DFT-PBE run on O3-type NaCrS2 [R-3m] finished: maximum local spin moment = 2.806 μB; vs observed: ordered moment = 3 μB (O3-type layered, rhombohedral, for Cr, quoted experimental value)
PBE+U run on Bi2In2Co2O9 [Pbam] finished: maximum local spin moment = 0.000 μB
DFT-PBEsol run on monoclinic CdMnTe2 [Cm, monoclinic], under uniaxial strain of +3.6% in the [010] direction, other dimensions fixed finished: maximum local spin moment = 4.159 μB, strain energy per atom = 7.867 meV/atom, uniaxial stress (+ tensile, − compressive) = 2.211 GPa
DFT-PBEsol run on CoTa2O6 [C2/m], -1.6% biaxial strain in the (001) plane finished: maximum local spin moment = 2.593 μB, strain energy per atom = 5.179 meV/atom, direction-averaged in-plane stress σ_ip (positive for tension) = -4.022 GPa
DFT-PBE run on rhombohedral ScAl5N6 [R3, rhombohedral], C dopant on a N site (site 4 of 4), 1 in every 12 substituted (remark: doubtful) finished: maximum local spin moment = 0.145 μB
DFT-PBEsol run on CrF2 [P21/c], (010) surface, 11.6 Å film finished: maximum local spin moment = 3.070 μB
DFT-r2SCAN run on tetragonal LaGdPt2Bi2 [P-4m2, tetragonal], superlattice with 1/1 periodicity finished: maximum local spin moment = 6.826 μB
DFT-r2SCAN run on monoclinic VCuI2F [P2/m, monoclinic] finished: maximum local spin moment = 2.074 μB
DFT-r2SCAN run on cubic Ce2CoZrO6 [Fm-3m, cubic] finished: maximum local spin moment = 2.622 μB
PBE+U run on monoclinic In2MnFeO6 [P21/c, monoclinic] finished: maximum local spin moment = 4.290 μB
DFT-PBE run on hexagonal BaMn9As5 [P63/mmc, hexagonal] finished: maximum local spin moment = 2.310 μB
PBE+U run on wolframite-type NiWO4 finished: maximum local spin moment = 1.800 μB; vs observed: ordered moment = 2.25 μB (for Ni, by neutron diffraction, on a single crystal)
DFT-PBEsol run on rhombohedral InFe3O6 [R3, rhombohedral] finished: maximum local spin moment = 3.538 μB